1. Ba2CuIrGe6 [Amm2]: r²SCAN calculated electronic band gap 0.0 eV
2. ScAgCuIn [F-43m], (001) biaxial strain, ε = -1%: HISS calculated electronic band gap 0.0 eV
3. Gd3AlTa12O36 [Cm]: HSE06 calculated electronic band gap 5.0 eV
4. Sr2LaInTe4 [P2/m]: TPSS (remark: doubtful: the gap is so narrow that the bands may be crossed or inverted) calculated electronic band gap 0.1 eV
5. GeC2Si5 [I-4]: HSE06 calculated electronic band gap 1.2 eV
6. HgFePuO6 [P-31c]: HSE06 calculated electronic band gap 2.0 eV
7. Ag2CoSiTe4 [I-42m], (001) biaxial strain, ε = +2.4%: PBEsol calculated electronic band gap 0.0 eV
8. Tl2PrPmS4 [P2/m]: HSE06 (remark: 4f levels left out) calculated electronic band gap 2.1 eV
9. TaNO [I41md], (001) biaxial strain, ε = +1.5%: r²SCAN calculated electronic band gap 1.8 eV; vs measured: TaNO (phase not stated): band gap 2.4 eV (n-type)
10. C6H14N8O4S2 [C2/c]: HSE06 calculated electronic band gap 4.6 eV
11. cubic LaAlO3 [Pm-3m]: DD-r2SCANH with spin-orbit coupling calculated electronic band gap 5.8 eV; vs measured: LaAlO3 (R-3c): band gap 5.6 eV (single crystal, optical measurement)
12. Hf2PdZnGe2 [Pmc21]: r²SCAN calculated electronic band gap 0.0 eV
13. Sc3SiTe2 [C2/m]: HSE06 calculated electronic band gap 0.0 eV
14. RbSbF6 [Fm-3m]: r²SCAN calculated electronic band gap 6.5 eV
15. OsSb2O7 [C2/c]: r2SCAN+rVV10 calculated electronic band gap 0.8 eV
16. MgGe2O5 [Pbam]: DD-RSH-CAM with spin-orbit coupling calculated electronic band gap 6.5 eV
17. Sr3RhBi3 [C2/m]: HSE06 calculated electronic band gap 0.0 eV
18. AuAl2TiS5 [Pc]: r2SCAN+rVV10 calculated electronic band gap 0.0 eV
19. Sc4Np4O11 [Pm]: HSE06 calculated electronic band gap 1.2 eV
20. MgPbSnS3 [P3m1]: HISS calculated electronic band gap 0.6 eV
21. AgCd2AlTe4 [I-42m], (001) biaxial strain, ε = +1.5%: TM calculated electronic band gap 1.2 eV
22. MgScPt [Pnma], (001)-oriented surface, film thickness 16.5 Å: HSE06 calculated electronic band gap 0.0 eV
23. EuBN2 [R-3c]: HSE06 calculated electronic band gap 1.6 eV
24. K2ErBiSe4 [P2/m]: HSE06 (remark: 4f levels left out) calculated electronic band gap 2.5 eV